Simulation summary

tetragonal Au7Ba2Zn [P-4m2]; r²SCAN; C_abs/V of a small sphere in water (400–700 nm) 26 μm²/μm³; C_abs/V of a small sphere in water (700–1350 nm) 6.3 μm²/μm³
Au5Cu6Zn [Immm], Ga substituting for Au (site 2 of 3), 1 in 15; GGA-PBEsol; substitution energy -0.25 eV
C14H20CuN4O12Zn [P-1]; r2SCAN+rVV10; bandgap pressure coefficient α_P -172 meV/GPa; theoretical slope of E_g versus the natural logarithm of volume 3.68 eV; theoretical volume deformation potential of the minimum direct band gap 3.65 eV; B 21.4 GPa
rhombohedral AgCF3O3S [R-3]; r2SCAN+rVV10; shear modulus G 6.0 GPa; modulus of elasticity 16.2 GPa; Poisson ratio (ν) 0.34; density 3.43 g/cc; B 16.4 GPa; Ranganathan–Ostoja-Starzewski anisotropy index 0.41
rhombohedral O3SrTi [R-3c], oxygen-site vacancy, at the chemical potential limit most favorable to the defect; r2SCAN with HSE06 band edges (remark: further charges may be stable; By its imaginary polar vibration the perfect crystal would distort at 0 K, and these numbers are for the undistorted form); defect formation enthalpy with the Fermi energy at midgap -3.05 eV
tetragonal InTa3 [P4/mmm], under biaxial strain of +1.2% in the (100) plane; GGA-PBEsol; lowest optical phonon frequency at Γ (imaginary shown as negative) 105.8 cm^-1
monoclinic AsCu4KS4 [P21]; r²SCAN; volume per atom 19.4 A^3/atom; vs measured: volume 19.65 Å³/atom (293 K, diffraction)
tetragonal ordered ZnS0.5Se0.5 [I-42d]; GGA-PBEsol; volume per atom 20.7 A^3/atom
monoclinic NbSi2Zr [P21/m]; GGA-PBEsol; volume per atom 16.2 A^3/atom
hexagonal CuIr [P63/mmc]; r²SCAN; net magnetization 0.00 Bohr magnetons per atom
monoclinic Cs2GeHgS4 [C2], at the lattice parameters of Cs2HgSnS4; TPSSh; theoretical lowest direct band-gap energy E_dir 2.813 eV
monoclinic Ca2O7Os2 [C2]; HSE; theoretical E_g (direct) 1.68 eV; vs measured: Ca2O7Os2 (weberite, orthorhombic, Imma): band gap 0.24 eV (20 K, optical reflectance)
trigonal ordered Cs0.5K0.5Te0.5Se0.5 [P3m1], under uniaxial strain of +1.2% in the [11-20] direction; HSE; average transverse strain -0.307 %
monoclinic Cl5InKLi [C2/c]; r2SCAN+rVV10; theoretical VBM–CBM gap 3.90 eV
hexagonal CeGeHIr [P-6m2]; r²SCAN; avg. Bader charge (Ce) 1.61 e; avg. Bader charge (Ir) -1.06 e; avg. Bader charge (Ge) -0.31 e; avg. Bader charge (H) -0.24 e
hexagonal Mg3PtSi2Y3 [P-62m]; r²SCAN; Y 4d orbital occupancy per atom 2.2; centre of gravity of the occupied Y 4d states with respect to the Fermi energy -2.06 eV; Pt 5d orbital occupancy per atom 9.2; centre of gravity of the occupied Pt 5d states with respect to the Fermi energy -3.29 eV; Si 3p orbital occupancy per atom 3.6; centre of gravity of the occupied Si 3p states with respect to the Fermi energy -2.20 eV
hexagonal AsC2GeMn4 [P-6m2]; r²SCAN; ΔE_f -0.04 eV per atom
monoclinic AlCl6V [C2/c]; r2SCAN+U+rVV10; distance to the convex hull 1 meV atom⁻¹; density 2.67 g/cc
TiVCu4Al2 [P4/mmm]; r²SCAN; shortest Cu–Al bond length 2.57 Å; shortest Ti–Cu bond length 2.57 Å; shortest V–Cu bond length 2.59 Å
rhombohedral FOSm, carbon on the oxygen site, at the chemical potential limit most favorable to the defect; r2SCAN with HSE06 band edges (remark: further charges may be stable); defect formation energy ΔH_D,q (q = -2, E_F = E_V) 11.24 eV
C16H10F6N2O2Pd [P-1]; r2SCAN+rVV10; theoretical E_g (direct) 2.30 eV
trigonal Bi2O2S [P-3m1]; r2SCAN shifted to the HSE06 gap; theoretical absorption onset energy minus bandgap 0.46 eV; threshold energy for direct absorption of 10 per micrometer 3.09 eV; coefficient of direct absorption for 589 nm light 0.00 per μm; maximum theoretical PV efficiency for a 0.5-micrometer-thick absorber (direct absorption only) 5.3 %
monoclinic AcCl6Cs2Rb [C2/m]; r2SCAN+rVV10; distance to the convex hull 64 meV atom⁻¹; atomization energy per atom 3.95 eV per atom; density 3.37 g/cc; DFT+SOC formation energy -2.537 eV per atom
perovskite H3KMg, free carriers (electrons); r2SCAN+SOC; (PF/τ)_max (300 K) 2.5 ×10¹⁰ W/(m K² s); (PF/τ)_max (600 K) 7.0 ×10¹⁰ W/(m K² s); (PF/τ)_max (900 K) 13 ×10¹⁰ W/(m K² s)
orthorhombic CuK2O7P2 [Pnma]; r2SCAN+U; volume per atom 14.9 A^3/atom; vs measured: CuK2O7P2 (P-421m): volume 14.76 Å³/atom (100 K, diffraction)
CsSnI2Br perovskite [P4/mmm]; r2SCAN+rVV10; avg. Bader vol. (Cs) 45.3 Å3; avg. Bader vol. (Sn) 22.9 Å3; avg. Bader vol. (I) 53.2 Å3; avg. Bader vol. (Br) 43.4 Å3
rhombohedral Co15V2Zr2 [R-3m]; r²SCAN; smallest vanadium–vanadium separation d_min 2.29 Å; smallest cobalt–cobalt separation d_min 2.35 Å; shortest Zr–Co bond length 2.84 Å
monoclinic C7H4AgNO5 [P21/c]; r2SCAN+rVV10; shortest O–H bond length 1.02 Å; shortest C–H bond length 1.08 Å; shortest O–N bond length 1.22 Å; shortest C–O bond length 1.25 Å; smallest carbon–carbon separation d_min 1.38 Å; shortest Ag–O bond length 2.18 Å
K3YV2O8 [P-3m1]; r²SCAN; r2SCAN-calculated gap in the absence of spin-orbit effects 3.80 eV
rhombohedral ordered TiPtGe0.75Si0.25 [R3m]; Hartree-Fock; theoretical width of the largest electronic gap close to E_F 5.973 eV; theoretical E_LUMO − E_HOMO 5.973 eV
tetragonal AlPdRhZn [P4mm], under uniaxial strain of +1.5% in the [110] direction; HSE; density of electronic states g(E) within roughly 0.2 eV on either side of the Fermi level 0.210 states/eV per atom; mean Fermi velocity ⟨v_F⟩ 8.217 10⁵ m/s; E_strained − E_unstrained 2.308 meV atom⁻¹; uniaxial stress σ (positive in tension) 3.535 GPa
orthorhombic AlGaS3 [Cmc21]; r2SCAN and r2SCAN+rVV10; frequency of the highest polar LO mode 468 cm^-1